First-principles data

hexagonal indium antimonide (InSb2) (P6/mmm); LDA; ΔH_f: 0.10 eV atom⁻¹
Cs3HgCd2F9 (P-3m1); r²SCAN; splitting of the top two valence bands: 0.00 eV
Rb2CuTaS4 (Fddd), holes; r2SCAN + spin-orbit coupling; largest ratio of power factor to scattering time at room temperature: 16 ×10¹⁰ W/(m K² s); largest ratio of power factor to scattering time at 600 K: 26 ×10¹⁰ W/(m K² s); largest ratio of power factor to scattering time at 900 K: 29 ×10¹⁰ W/(m K² s)
monoclinic lithium palladium indium oxide (Li3PdIn2O6) (C2/m); r²SCAN; volume: 10.5 Å3/atom
monoclinic W-Al compound WAl4 (Cm); r²SCAN; elastic constant C11: 278 GPa; elastic constant C12: 67.5 GPa; elastic constant C13: 48.4 GPa; elastic constant C22: 252 GPa; elastic constant C23: 59.5 GPa; elastic constant C33: 258 GPa
Ag8GeS6 (Pmn21); r²SCAN; average QTAIM charge of Ag: 0.39 e; average QTAIM charge of Ge: 1.43 e; average QTAIM charge of S: -0.75 e
hexagonal Ta4SnGeC2 (P-6m2); r²SCAN; Ta 5d contribution to N(E_F) in states per eV per Ta atom: 0.52; Sn 5s contribution to N(E_F) in states per eV per Sn atom: 0.039; Sn 5p contribution to N(E_F) in states per eV per Sn atom: 0.19; Ge 4s contribution to N(E_F) in states per eV per Ge atom: 0.028; Ge 4p contribution to N(E_F) in states per eV per Ge atom: 0.14; C 2p contribution to N(E_F) in states per eV per C atom: 0.091
orthorhombic Al6AsSb5 (Pmm2); HSE06; calculated maximum gap around the Fermi energy: 1.463 eV; calculated ε(lowest unoccupied) − ε(highest occupied): 1.463 eV
cubic CaF2(111)/trigonal SrGeTeO6(0001) heterojunction; r2SCAN+rVV10 with HSE06 band edges; valence band discontinuity ΔE_v (positive if higher in CaF2): -3.47 eV; conduction band discontinuity ΔE_c (positive if higher in CaF2): 0.777 eV
tetragonal silver magnesium indium telluride (AgMg2InTe4) (I-42m); G0W0@r2SCAN (with r2SCAN's spin-orbit coupling added); calculated E_g^dir (G0W0+SOC): 2.20 eV; calculated offset of the smallest direct gap above the band gap in G0W0 with SOC: 0.00 eV
orthorhombic La-Ir-Cu compound La4Ir3Cu (Pmm2); r²SCAN; elastic constant C11: 117 GPa; elastic constant C12: 72.8 GPa; elastic constant C13: 58.9 GPa; elastic constant C22: 102 GPa; elastic constant C23: 76.8 GPa; elastic constant C33: 99.5 GPa
Sr2HfTe4 (Pbam); PET-OMat-S (machine-learned potential); Hill-averaged shear modulus G_H: 16.43 GPa; VRH Young's modulus: 42.29 GPa; ν_H: 0.287; polycrystalline longitudinal sound velocity: 3.092 km/s; S-wave velocity of the polycrystalline material: 1.690 km/s; θ_D from the mean sound velocity: 170.5 K
NbVF6 (I4/mmm); r²SCAN; Hill-averaged shear modulus G_H: 28.96 GPa; VRH Young's modulus: 78.34 GPa; largest atomic spin magnetic moment: 2.251 μ_B; ν_H: 0.353
WC-terminated W2C(110) (ζ-Fe2N type)/Mo(110) interface; r2SCAN+rVV10; ideal work of separation (W_sep): 5.21 J/m²; metal–substrate work of adhesion W_a (not exceeding 2σ_metal): 5.21 J/m²; equilibrium contact angle: 57 °; film–substrate separation: 1.55 angstrom
MgBeSn2P4 (I-4); HSE06; calculated band-gap energy: 1.90 eV
trigonal Hf2(CN2)N2(10-10) (P-3m1), terminated by half a layer of CN2 over HfN; r²SCAN; vertical relaxation of surface carbon (negative towards the centre of the slab): -0.32 angstrom
trigonal W2TeSe2S (P3m1); r2SCAN+rVV10; total magnetic moment per atom: 0.00 Bohr magnetons per atom
LaTi0.25V0.75O3 (Pnma), randomly mixed alloy; r2SCAN+U; average nearest-neighbor distance d(V–O): 2.04 angstrom; average nearest-neighbor distance d(Ti–O): 1.97 angstrom
rhombohedral ScAsO3 (R3m); r²SCAN (remark: signs depend on the cell's orientation); electro-optic coefficient r33: -6.08 pm/V; electro-optic coefficient r22: -5.12 pm/V; electro-optic coefficient r13: 0.86 pm/V; electro-optic coefficient r51: 0.79 pm/V
monoclinic cesium lithium cerium selenide (Cs2Li2CeSe4) (C2/m); r2SCAN+rVV10 shifted to the HSE06 gap; calculated onset energy in excess of the band gap E_g: 0.46 eV; direct absorption onset at α = 10 μm⁻¹: 2.59 eV; α at 589 nm (direct transitions only): 0.26 per μm; ideal solar conversion efficiency of a 0.5 micron thick PV cell without phonon-assisted absorption: 14.8 %
tetragonal barium copper oxide (BaCu2O2) (I4_1/amd), +1% uniaxial strain along [001]; HSE06; volume: 16.7 Å3/atom; vs observed: unstrained BaCu2O2 (I41/amd): volume 16.48 Å³/atom (diffraction)
tetragonal Na5Y4Si4O16F (I-4), CB electrons; HSE06 + spin-orbit coupling; Seebeck coefficient (1e+18 cm⁻³ doping, 900 K): -551 μV K⁻¹; Seebeck coefficient (1e+19 cm⁻³ doping, 900 K): -354 μV K⁻¹; Seebeck coefficient (1e+20 cm⁻³ doping, 900 K): -170 μV K⁻¹
hexagonal calcium bismuth nitride (Ca3BiN) (P6_3/mmc); r2SCAN+rVV10; in-plane electron effective mass m*_ab: 0.31 m₀; electron m* (∥ c): 0.10 m₀
AuAs3Te4 (I4/mmm); r2SCAN+rVV10 (remark: metallic, and in good metals electrons carry most of the heat); bulk/shear modulus ratio: 2.69; P-wave velocity V_P: 3.77 km/s; v_t: 1.88 km/s; Debye velocity: 2.11 km/s; Debye temperature: 216 K; amorphous limit of the lattice thermal conductivity: 0.49 W/mK
orthorhombic Nb-In-Sn compound Nb6InSn (Amm2); r²SCAN; shear modulus of elasticity: 62.3 GPa; elastic modulus (E): 166 GPa; Poisson ratio (ν): 0.33; ρ: 8.76 g/cm^3; hydrostatic bulk modulus: 160 GPa; A_U: 0.76
ZrTa4S8 (P63/mmc); r²SCAN; shear modulus of elasticity: 64.6 GPa; elastic modulus (E): 159 GPa; Poisson ratio (ν): 0.23; ρ: 7.16 g/cm^3; hydrostatic bulk modulus: 97.0 GPa; A_U: 0.21
rhombohedral rubidium dysprosium sulfide (RbDyS2) (R-3m), CB electrons; r2SCAN + spin-orbit coupling; largest ratio of power factor to scattering time at room temperature: 12 ×10¹⁰ W/(m K² s); largest ratio of power factor to scattering time at 600 K: 33 ×10¹⁰ W/(m K² s); largest ratio of power factor to scattering time at 900 K: 60 ×10¹⁰ W/(m K² s)
tetragonal MnFe4SiB2 (I4/mcm); r²SCAN; dν/dP of the highest-wavenumber mode: 4.2 cm-1/GPa; Grüneisen parameter of the highest-frequency mode: 1.44; minimum mode Grüneisen parameter for frequencies at or above 50 cm-1: 0.75; K_0: 206 GPa
hexagonal Au-Cu-In compound Au2Cu3In(10-10) (P-62m), 8.5 Å film; r²SCAN; specific surface energy: 1.04 J/m²
hexagonal hafnium gallium nitride (Hf2GaN) (P6_3/mmc); LAK (remark: doubtful: it includes the strain energy of another functional's geometry); ΔH_f: -1.15 eV atom⁻¹
tetragonal tantalum molybdenum silicide (Ta2MoSi) (P4_2/mmc); PBEsol; intrinsic resistivity at 300 K: 45.4 μΩ cm
rhombohedral Mn6Te5S (R3); LDA; total magnetic moment per atom: 0.00 Bohr magnetons per atom